Computed values

When the Sc-Rh compound Sc5Rh (C2/m, no. 12) is calculated with r2SCAN meta-GGA (remark: metallic, and in good metals electrons carry most of the heat), the B/G is 1.80, the P-wave velocity VP is 5.38 km s⁻¹, the shear wave velocity is 3.04 km s⁻¹, the Debye velocity is 3.38 km s⁻¹, the characteristic Debye temperature Θ is 358 K and the minimum lattice thermal conductivity is 0.81 W m-1 K-1. When a (101) slab of manganese zinc nitride Mn7ZnN2 (P4/mmm, no. 123) (top layer Mn2N, then 2 Mn) is calculated with r2SCAN meta-GGA, the work function is 4.06 eV. We ran HSE06 hybrid DFT on the barium indium hafnium oxide Ba3InHf2O9 (P-3m1, no. 164) and found that its calculated Eg (one spin channel) is 6.42 eV. When the hafnium ruthenium phosphide Hf2Ru12P7 (P-6, no. 174) is calculated with r2SCAN meta-GGA, the shear modulus μ is 117 GPa, the Young's modulus is 307 GPa, the Poisson ratio is 0.30, the ρ_calc is 10.3 g/cm^3, the bulk modulus B is 259 GPa and the elastic anisotropy (universal index) is 0.22. We ran r2SCAN+rVV10 on amorphous Si0.94La0.06OxNy (N/(N+O) = 0.35) (remark: a learned potential made the glass) and found that its density d is 2.80 g/cm^3. We ran r2SCAN+rVV10 with HSE06 band edges on Sn_Sb in BiSbTe3 (P2/m, no. 10) and found that its trap level Et − Ev (0/−) is 0.00 eV and its trap depth Ec − Et (0/−) is 0.63 eV. When NiCO5 (P1) (spins up-down-up-down) is calculated with PBE0, the largest on-site spin moment is 1.619 Bohr magnetons and the energy measured from the state obtained with initially parallel spins is 0.421 meV per Ni atom. When Ag4Br3Cl (Pmmn) is calculated with r2SCAN+rVV10 shifted to the HSE06 gap, the refractive index in the long-wavelength limit is 2.02, the high-frequency dielectric constant is 4.06, the refractive index at a wavelength of 589 nm is 2.10, the long-wavelength refractive-index anisotropy is 0.033, the birefringence at a wavelength of 589 nm is 0.032 and the threshold energy for direct absorption of 1 per micrometer is 2.72 eV. We ran r2SCAN+U shifted to the HSE06 gap on Li2Fe(AsO4)(CO3) (P2_1/m, no. 11) and found that its real part of the refractive index for E ∥ b at 589 nm is 1.72, its n(589 nm) for E ⊥ bc is 1.73 and its refractive index along the c axis at 589 nm is 1.84. We ran r2SCAN+rVV10 on K7Pt4(CN)16·6H2O (P-1, no. 2) and found that its bulk modulus is 23 GPa. We ran r2SCAN meta-GGA on the Mn-Ir-Al compound MnIrAl (I4/mmm, no. 139) and found that its bulk modulus is 160 GPa. We ran r2SCAN meta-GGA on Sc2C (P-31m) and found that its formation energy is -0.47 eV per atom. We ran r2SCAN meta-GGA on CsH2BrF8 (C2/m, no. 12) and found that its energy above the hull (EAH) is 32 meV atom⁻¹, its cohesive energy (E_coh) is 2.72 eV per atom and its ρ_calc is 3.03 g/cm^3. We ran r2SCAN meta-GGA on the Y-Sc-Ni compound YSc5Ni6 (Cmmm, no. 65) and found that its Y 4d projected DOS at the Fermi level (states/eV per Y atom) is 0.55, its Sc 3d projected DOS at the Fermi level (states/eV per Sc atom) is 0.55 and its Ni 3d projected DOS at the Fermi level (states/eV per Ni atom) is 0.44. When KAs4O6I (P6/mmm, no. 191) is calculated with r2SCAN and r2SCAN+rVV10, the highest longitudinal-optic (LO) polar mode frequency is 699 cm⁻¹. We ran r2SCAN meta-GGA on the Rh-Pd-Zn compound RhPdZn2 (Fm-3m, no. 225) and found that its Rh 4d projected DOS at the Fermi level (states/eV per Rh atom) is 0.47, its Pd 4d projected DOS at the Fermi level (states/eV per Pd atom) is 0.16 and its Zn 3d projected DOS at the Fermi level (states/eV per Zn atom) is 0.009. We ran HSE06 + SOC on p-type conduction in Cu2Ga2TeS3 (C2, no. 5) and found that its S at carrier concentration 1e+18 cm⁻³ and T = 900 K is 729 μV K⁻¹, its S at carrier concentration 1e+19 cm⁻³ and T = 900 K is 531 μV K⁻¹, its S at carrier concentration 1e+20 cm⁻³ and T = 900 K is 338 μV K⁻¹ and its S at carrier concentration 1e+21 cm⁻³ and T = 900 K is 169 μV K⁻¹. We ran r2SCAN meta-GGA on the copper gold fluoride CuAu2F6 (C2/c, no. 15) and found that its net magnetization is 0.00 μB/atom. When GeAsSe (Pnna, no. 52) (+2.25% strain along the [010] axis, no transverse cell relaxation) is calculated with rVV10, the lowest q = 0 optical phonon frequency ν_opt (minus sign if imaginary) is 22.25 cm⁻¹. When KSrFeAmO6 (F-43m, no. 216) is calculated with r2SCAN+U, the formation energy is -2.33 eV per atom. When Tl2SnSb3O12 (P312, no. 149) is calculated with G0W0@r2SCAN, the Fermi-level band narrowing in r2SCAN-based single-shot GW is -9 %, the width of the occupied bands in r²SCAN-based single-shot GW is 2.33 eV and the quasiparticle residue ZF at the Fermi surface in G₀W₀ starting from r2SCAN is 0.63. We ran r2SCAN meta-GGA on Y4HfIr5 (P4/mmm) and found that its abs. cross section per particle volume (small sphere in water, 400–700 nm) is 22 μm²/μm³ and its abs. cross section per particle volume (small sphere in water, 700–1350 nm) is 4.9 μm²/μm³. When Zn2GaO2N (P6_3mc, no. 186) is calculated with r2SCAN meta-GGA, the shear modulus μ is 62 GPa and the Young's modulus is 166 GPa. When amorphous Si64Al27Ti9 oxide is calculated with r2SCAN+rVV10 (remark: a learned potential made the glass), the electronic dielectric constant is 2.36 and the static dielectric constant κ is 5.23. We ran DD-RSH-CAM on V_O in Na4MgTeO6 (C2, no. 5) (4c site (0.23, 0.48, 0.3)) (remark: further charges may be stable) and found that its trap level Et − Ev (2+/+) is 3.81 eV, its trap depth Ec − Et (2+/+) is 3.17 eV, its trap level Et − Ev (+/0) is 4.25 eV and its trap depth Ec − Et (+/0) is 2.73 eV. When body-centered cubic Nb is calculated with r2SCAN meta-GGA, the volume is 18.0 Å3/atom. In experiments on it, the volume is 17.98 Å³/atom (diffraction). When NaCl-type YAs is calculated with r2SCAN meta-GGA, the Y root mean square displacement (1D RMSD) at 0 K is 0.038 Å and the As root mean square displacement (1D RMSD) at 0 K is 0.039 Å. We ran DFT (PBEsol) on Mg2SeTe (I-42d, no. 122) (at p = 4.5 GPa) and found that its calculated minimum direct band gap is 2.640 eV. We ran r2SCAN meta-GGA on the Rh-Pt-Zn compound RhPtZn (Pm, no. 6) and found that its bare plasma frequency ωpl is 5.68 eV, its rms band velocity at the Fermi level is 5.13 ×10⁵ m/s, its ρ0λ product is 8.29 ×10⁻¹⁶ Ω m², its lowest plasma frequency ωp is 4.73 eV, its maximum plasma frequency is 6.62 eV and its ρ0λ along the best axis is 6.03 ×10⁻¹⁶ Ω m². We ran r2SCAN meta-GGA on the lithium tantalum niobium oxide Li2TaNbO6 (R3, no. 146) (at T = 300 K) and found that its lattice thermal conductivity κL in the a direction is 4.4 W m-1 K-1, its κL along b is 4.4 W m-1 K-1 and its lattice thermal conductivity κl in the c direction is 5.9 W m-1 K-1. We ran HSE06 hybrid DFT on the sodium calcium scandium bromide NaCaScBr6 (P-31c, no. 163) and found that its calculated energy band gap is 4.49 eV. When a-Si3N4 on a GaN substrate is calculated with r2SCAN with hybrid band edges (remark: a learned potential made the glass; this method failed a lab check: barrier for electrons), the electron tunneling barrier is 1.587 eV. In experiments on the interface of GaN with Si3N4 (amorphous), the conduction band offset is 2.3 eV (Si3N4's edge is the higher, approximate, nominal SiN, LPCVD film).